Computed values

[DFT-r2SCAN] GeNbO4 (space group P-1): V/N = 15.4 Å³ per atom
[PBEsol+D3] K4CdAs2 (space group R-3m): V/N = 36.2 Å³ per atom; vs observed: volume = 38.42 Å³/atom (diffraction)
[DFT-r2SCAN] RuO2 (space group I41/amd): V/N = 12.0 Å³ per atom; vs observed: RuO2 (P42/mnm): volume = 10.46 Å³/atom (diffraction)
[r2SCAN+rVV10] SbTe2 (space group P-3m1): V/N = 31.8 Å³ per atom